Calculated properties

DFT (PBEsol) gives Zr3HfN4 (space group P4/mmm, tetragonal) (remark: without LO-TO splitting) a highest-frequency Γ mode without LO–TO splitting of 529 cm⁻¹.

r²SCAN+rVV10 predicts that NbO2(ClO2) (space group P21) (remark: without LO-TO splitting) has a highest-frequency Γ mode without LO–TO splitting of 929 cm⁻¹.

RPBE gives rock-salt YSb (space group Fm-3m) (on the lattice of LaSb) (remark: without LO-TO splitting) a highest-frequency Γ mode without LO–TO splitting of 99 cm⁻¹.

DFT (PBEsol) predicts that ZnK4As2 (space group R-3m, rhombohedral) (biaxially strained by -1% in the (0001) plane) (remark: without LO-TO splitting) has a highest-frequency Γ mode without LO–TO splitting of 324 cm⁻¹.

DFT-LDA gives Si3Ge5 (space group P-43m) (+1% biaxial strain in the (001) plane) (remark: without LO-TO splitting) a highest-frequency Γ mode without LO–TO splitting of 405 cm⁻¹.

DFT (r2SCAN) predicts that WTa2CN2 (space group P3m1, trigonal) (remark: without LO-TO splitting) has a highest-frequency Γ mode without LO–TO splitting of 722 cm⁻¹.

WC predicts that B2 CdAg (remark: without LO-TO splitting) has a highest-frequency Γ mode without LO–TO splitting of 138 cm⁻¹.

r²SCAN+rVV10 gives Ac2O3 (space group P-3m1, trigonal) (remark: without LO-TO splitting) a highest-frequency Γ mode without LO–TO splitting of 424 cm⁻¹.

PET-OMAD-S (machine-learned potential) predicts that BeLiSb (space group P4/nmm, tetragonal) (remark: without LO-TO splitting) has a highest-frequency Γ mode without LO–TO splitting of 489 cm⁻¹.

DFT (PBEsol) predicts that B2 PdCu (space group Pm-3m) (-2% uniaxial strain along [110]) (remark: without LO-TO splitting) has a highest-frequency Γ mode without LO–TO splitting of 231 cm⁻¹.

DFT (PBEsol) gives C15 ZrV2 (space group Fd-3m) (remark: without LO-TO splitting) a highest-frequency Γ mode without LO–TO splitting of 256 cm⁻¹.

MACE-MPA-0 (machine-learned potential) predicts that NbBa2BiO6 (space group P4/mmm, tetragonal) (remark: without LO-TO splitting) has a highest-frequency Γ mode without LO–TO splitting of 672 cm⁻¹.

DFT (PBEsol) gives L10 ZnNi (remark: without LO-TO splitting) a highest-frequency Γ mode without LO–TO splitting of 267 cm⁻¹.

DFT (PBEsol) predicts that Cu2O (space group Pn-3m) (+1% biaxial strain in the (001) plane) (remark: without LO-TO splitting) has a highest-frequency Γ mode without LO–TO splitting of 655 cm⁻¹. In the lab, unstrained Cu2O (cuprite, Pn-3m) shows a highest zone-centre phonon of 605 cm⁻¹ (single crystal, infrared reflectance with Kramers-Kronig transformation).

GFN1-xTB (tight binding) predicts that β-Sn (biaxially strained by -2.4% in the (001) plane) (remark: without LO-TO splitting) has a highest-frequency Γ mode without LO–TO splitting of 234 cm⁻¹. Experimentally, unstrained Sn (β-Sn, I41/amd) has a highest zone-centre phonon of 132.5 cm⁻¹ (Γ5 mode, neutron scattering).

PET-OMAD-S (machine-learned potential) gives AlGaInP3 (space group Imm2, orthorhombic) (remark: without LO-TO splitting) a highest-frequency Γ mode without LO–TO splitting of 422 cm⁻¹.

DFT (r2SCAN) gives layered perovskite Ta2SrK2O7 (remark: without LO-TO splitting) a highest-frequency Γ mode without LO–TO splitting of 810 cm⁻¹.

DFT (r2SCAN) predicts that K3SbS4 (space group R3c, rhombohedral) (remark: without LO-TO splitting) has a highest-frequency Γ mode without LO–TO splitting of 383 cm⁻¹. Measurements on K3SbS4 (Cmc21) find a highest zone-centre phonon of 390 cm⁻¹ (powder, Raman).

PBEsol+D3 predicts that hexagonal Li3P (remark: without LO-TO splitting) has a highest-frequency Γ mode without LO–TO splitting of 509 cm⁻¹.

DFT (PBEsol) predicts that Si2GeSn (space group Pmm2, orthorhombic) (biaxially strained by +0.75% in the (001) plane) (remark: without LO-TO splitting) has a highest-frequency Γ mode without LO–TO splitting of 440 cm⁻¹.

DFT (PBEsol) gives cubic diamond (C) (biaxially strained by +3.6% in the (001) plane) (remark: without LO-TO splitting) a highest-frequency Γ mode without LO–TO splitting of 1252 cm⁻¹. In experiments on unstrained C (diamond, Fd-3m), the highest zone-centre phonon is 1332 cm⁻¹ (single crystal, T2g, Raman).

DFT (PBEsol) gives CdTi2 (space group I4/mmm, tetragonal) (+1.6% biaxial strain parallel to (001), zero out-of-plane strain) (remark: without LO-TO splitting) a highest-frequency Γ mode without LO–TO splitting of 265 cm⁻¹.

r²SCAN+rVV10 gives K3ReO2C4N4 (space group P-1, triclinic) (remark: without LO-TO splitting) a highest-frequency Γ mode without LO–TO splitting of 2192 cm⁻¹.

DFT (PBE) gives t-ZrO2 (pressure: 7.5 GPa) (remark: without LO-TO splitting) a highest-frequency Γ mode without LO–TO splitting of 652 cm⁻¹. When ZrO2 (tetragonal, P42/nmc) at ambient pressure is measured, the highest zone-centre phonon is 648 cm⁻¹ (powder, Raman spectroscopy).

hybrid DFT (HSE06) predicts that YSeO3F (space group P21/m, monoclinic) (remark: without LO-TO splitting) has a highest-frequency Γ mode without LO–TO splitting of 893 cm⁻¹.

DFT (PBEsol) predicts that an ultrathin sheet of MoS2 (remark: without LO-TO splitting) has a highest-frequency Γ mode without LO–TO splitting of 473 cm⁻¹.

r²SCAN+rVV10 predicts that BiTeCl (space group P21/m) (remark: without LO-TO splitting) has a highest-frequency Γ mode without LO–TO splitting of 171 cm⁻¹.

PET-OMAD-S (machine-learned potential) gives SrPd (space group Cmcm) (remark: without LO-TO splitting) a highest-frequency Γ mode without LO–TO splitting of 150 cm⁻¹.

r²SCAN+rVV10 predicts that Bi2PbTe2Se2 (space group R-3m, rhombohedral) (remark: without LO-TO splitting) has a highest-frequency Γ mode without LO–TO splitting of 160 cm⁻¹.

DFT (PBEsol) predicts that AlCuTi2 (space group P3m1, trigonal) (remark: without LO-TO splitting) has a highest-frequency Γ mode without LO–TO splitting of 323 cm⁻¹.

DFT (PBEsol) predicts that InTlS2-II (remark: without LO-TO splitting) has a highest-frequency Γ mode without LO–TO splitting of 268 cm⁻¹.

PET-OMAD-S (machine-learned potential) gives L12 Pd3Ti (space group Pm-3m) (remark: without LO-TO splitting) a highest-frequency Γ mode without LO–TO splitting of 210 cm⁻¹.